Computed values

Calculations on a sheet of 3R-MoS2 [R3m] (3 layers) with PET-OMat-S+D3(BJ) (machine-learned potential) yield a cleavage energy E_cl of 0.51 J m-2.

With HSE06, we obtain for Li2C2O4 [#14] a ΔE_f of -1.65 eV/atom. Measurements on it find a formation enthalpy of -1375 kJ/mol (powder, 298.15 K, solution calorimetry).

With r2SCAN+U, we obtain for LiNi3O6 [#12] a volumetric mass density of 4.65 g/cm³ and a decomposition energy ΔE_d (compound minus competing phases) of 62 meV/atom.

Calculations on full-Heusler ZrNi2Ga with LDA yield a mean atomic volume of 13.3 Å³ per atom. In experiments on it, the volume is 14.21 Å³/atom (diffraction).

With r²SCAN, we obtain for AgBa2InO4 [#123] a volumetric mass density of 6.27 g/cm³, a decomposition energy ΔE_d (compound minus competing phases) of 15 meV/atom and an E_coh of 4.64 eV/atom.

With r²SCAN, we obtain for PbBi2Ta2O9 [I4/mmm] a ΔE_f of -2.24 eV/atom.

Calculations on LaYAu [#62] with r²SCAN yield a net magnetization of 0.00 μB per atom.

With PBEsol, we obtain for ScYAl2N4 [#99] a lowest zone-centre optic mode frequency (negative when imaginary) of -196.1 cm-1.

With rigid-ion Morse (force field), we obtain for ordered Mg0.5Zn0.5O [#156] (+1.5% (0001) biaxial strain) an energy relative to the unstrained structure of 2.187 meV/atom and a mean in-plane stress σ_∥ (positive = tensile) of 1.813 GPa.

With r2SCAN+U, we obtain for Y2CdO4 [#227] a volumetric mass density of 5.44 g/cm³ and a decomposition energy ΔE_d (compound minus competing phases) of 82 meV/atom.

Calculations on AgTaS2 [#194] with phonons alone in PBEsol, at 300 K yield an electron mean free path at 300 K of 4.2 nm.

With PET-MAD-S 1.6 (machine-learned potential), we obtain for GaAlAsSb [R3m] a Voigt–Reuss–Hill shear modulus of 33.60 GPa, a Young's modulus (Voigt–Reuss–Hill average) of 84.67 GPa, an elastic constant C11 of 108.6 GPa, an elastic constant C12 of 36.70 GPa, an elastic constant C13 of 29.76 GPa and an elastic constant C33 of 119.9 GPa.

With PBEsol, we obtain for AlBP2 [P3m1] a Voigt–Reuss–Hill shear modulus of 71.51 GPa, a Young's modulus (Voigt–Reuss–Hill average) of 175.8 GPa, an elastic constant C11 of 200.1 GPa, an elastic constant C12 of 48.88 GPa and an elastic constant C13 of 46.80 GPa.

With PBEsol, we obtain for wurtzite ZnS (under 7.5 GPa) a directional harmonic mean hole mass ⟨1/m_h*⟩⁻¹ of 0.442 m₀, a Voigt–Reuss–Hill shear modulus of 31.96 GPa, a Young's modulus (Voigt–Reuss–Hill average) of 87.46 GPa, an elastic constant C11 of 154.8 GPa and an elastic constant C12 of 93.39 GPa. In the lab, ZnS (P63mc) at ambient pressure shows a hole mass of 1.4 m_e (along c, top), a shear modulus of 33.3 GPa (single crystal), a Young's modulus of 87.3 GPa (single crystal) and a C12 of 59 GPa (single crystal, ultrasonic). In the lab, ZnS (wurtzite (2H), P63mc) at ambient pressure shows a C11 of 124 GPa (single crystal, 298 K).

Calculations on Y3CuSnS7 [#173] with r2SCANh yield a calculated VBM–CBM gap of 2.53 eV.

Calculations on RbBiO3 [#221] with a learned potential, harmonic, on a structure that the potential relaxed and DFT didn't yield a wavenumber of the lowest-lying q = 0 optical phonon computed with an ML potential (negative for an unstable mode) of 119 cm-1, a maximum phonon frequency at Γ from a machine-learned interatomic potential (no NAC) of 545 cm-1, a lowest vibrational wavenumber among modes that double the unit cell (machine-learned force field, negative when imaginary) of 49 cm-1, a most negative phonon frequency (MLIP, 0 if no imaginary modes) of 0 cm-1, a phonon ω_max (MLIP) of 685 cm-1 and a mean phonon frequency ⟨ω⟩ (MLIP) of 236 cm-1.

Calculations on Rb2CrTiCl6 [C2/m] with r2SCAN+U+rVV10 yield a mean atomic volume of 26.1 Å³ per atom.

Calculations on ordered Ta0.5Nb0.5Al [#225] with PBEsol yield a lowest zone-centre optic mode frequency (negative when imaginary) of 108.0 cm-1.

Calculations on Pb3WO6 [#146] with r2SCAN+rVV10 yield a volumetric mass density of 9.76 g/cm³, a decomposition energy ΔE_d (compound minus competing phases) of 60 meV/atom and an E_coh of 5.21 eV/atom.

Calculations on Au3OI [R3m] with r2SCAN+rVV10 yield a mean atomic volume of 22.2 Å³ per atom.

With r2SCAN with independent particles and HSE06's gap, we obtain for Ge4Te2SeS [Cm] a photovoltaic efficiency limit for an absorber thickness of 100 nm of 23.8 %.

With PBEsol, we obtain for Ag3In [#25] a volumetric mass density of 10.22 g/cm³, a mean nearest-neighbour (NN) spacing of 2.876 Å, a lattice parameter a of 3.119 Å, a cell length b of 4.698 Å, a lattice parameter c of 4.861 Å and an average of the 12 shortest interatomic distances from the In site of 2.940 Å.

With r²SCAN, we obtain for ScC2 [P6/mmm] (on the lattice of ScB2) an electronic density of states near the Fermi level (within about 0.2 eV) of 0.464 states/eV per atom and a mean magnitude of the group velocity on the Fermi surface of 6.298 10⁵ m/s.

With r²SCAN, we obtain for YbMg4S5 [#87] a mean atomic volume of 18.7 Å³ per atom.